double perovskite Cs2AgInBr6 in Fm-3m
functional: HSE
theoretical direct gap Eg^dir: 1.28 eV
experiment: optical gap 2.36 eV (powder, diffuse reflectance)

orthorhombic CuKO2 in Cmcm, #63
functional: r²SCAN
calculated density: 3.24 g/cc
energy above the lowest-energy combination of other phases: -82 meV per atom
E_coh per atom: 3.77 eV atom⁻¹

trigonal Mo4HfZrN6 in P-3m1, #164
functional: GGA-PBEsol
theoretical bandgap energy: 0.00 eV

tetragonal Ga2BeTe4 in I-4, #82
functional: r²SCAN
ε_inf: 8.98

cubic ScB12 in Fm-3m, #225
functional: r²SCAN
magnetic moment: 0.00 μ_B/atom

half-Heusler MgPtSb in F-43m
functional: PET-OMAD
isochore slope dP/dT at 300 K computed with a machine-learned force field: 3.63 MPa/K

monoclinic IrFeAs4 in P2/m, #10
functional: r²SCAN
FM stabilisation energy with both spin configurations on a common structure: -0.5 meV per magnetic atom
change in ferromagnetic stabilization energy per 1% increase in volume: -1.09 meV per magnetic atom
ratio of local moment magnitudes in the ferromagnetic state to those in the antiferromagnetic state: 0.92
volume expansion with ferromagnetically aligned spins relative to antiferromagnetically aligned spins: -0.12 %

orthorhombic GaPdY in Pnma, #62
functional: r²SCAN, from the Fermi surface
average plasma frequency: 3.78 eV

1T-HfSe2 in P-3m1, #164, two-dimensional crystal, 2L
functional: PBE+D3(BJ)
cleaving energy: 0.46 J/m^2

hexagonal SnPtLu in P-62m, #189
functional: GGA-PBE
volume per atom: 21.3 Å³ per atom

hexagonal Co3H in P6_322, #182
functional: r²SCAN
volume per atom: 8.4 Å³ per atom

trigonal HfSiC2 in P3m1, #156, +3% [1-100] uniaxial strain, lateral dimensions fixed
functional: LDA
remark: doubtful
directional harmonic mean hole mass ⟨1/mh*⟩⁻¹: 1.703 m_0

B1 NdP
functional: r²SCAN
calculated density: 5.64 g/cc
energy above the lowest-energy combination of other phases: -244 meV per atom
DOS at EF: 0.08 per eV per atom
experiment: density 5.94 g/cm³ (X-ray)

cubic ordered Zn0.75Cd0.25O in Pm-3m, #221
functional: GGA-PBE
incompressibility: 153 GPa

Mg3Ga2AlB6 in P3m1
functional: r²SCAN
theoretical bandgap energy: 0.00 eV

CsBaYF6 in R3
functional: HSE
theoretical direct gap Eg^dir: 8.15 eV
calculated density: 3.07 g/cc
energy above the lowest-energy combination of other phases: 80 meV per atom

B1 CaSe, +2.25% [001] uniaxial strain, lateral dimensions fixed
functional: GLLB-SC
remark: doubtful
electron band mass: 0.41 m_0

bromellite (BeO), 6 GPa
functional: GGA-PBEsol
single-crystal elastic constant C13: 105.5 GPa
single-crystal elastic constant C33: 509.3 GPa
single-crystal elastic constant C44: 140.5 GPa
Poisson's ratio (Hill): 0.228
aggregate compressional wave velocity VP: 12.07 km s⁻¹
vt (polycrystal): 7.163 km s⁻¹
experiment: BeO (P63mc) at ambient pressure: longitudinal speed of sound 12.15 km/s (298 K), transverse speed of sound 7280 m/s (porosity 0.006); BeO (hexagonal, P63mc) at ambient pressure: Poisson's ratio 0.26 (ceramic, 99.5% pure); BeO (wurtzite, P63mc) at ambient pressure: C13 88.48 GPa (single crystal, 298 K, adiabatic), C33 491.6 GPa (single crystal, 298 K, adiabatic), C44 147.7 GPa (298 K, ultrasonic)

CsGdPt6Be2 in P6/mmm
functional: r²SCAN
theoretical bandgap energy: 0.00 eV

tetragonal Cd4CsSb3 in P4/mmm, #123
functional: r²SCAN+rVV10
calculated density: 6.20 g/cc
E_coh per atom: 2.09 eV atom⁻¹
DOS at EF: 0.071 per eV per atom

Cs2AuBrF8 in Immm
functional: r²SCAN+rVV10
incompressibility: 27 GPa

SnPtSe4 in C2/c, sheet, 1 layer
functional: PBE+D3(BJ)
cleaving energy: 0.44 J/m^2

cubic Th3Se4 in I-43d, #220
functional: r²SCAN
magnetic moment: 0.00 μ_B/atom

tetragonal Re2LaB2 in I4/mmm, #139
functional: r²SCAN
calculated density: 10.31 g/cc
energy above the lowest-energy combination of other phases: 100 meV per atom
E_coh per atom: 6.54 eV atom⁻¹
DOS at EF: 0.41 per eV per atom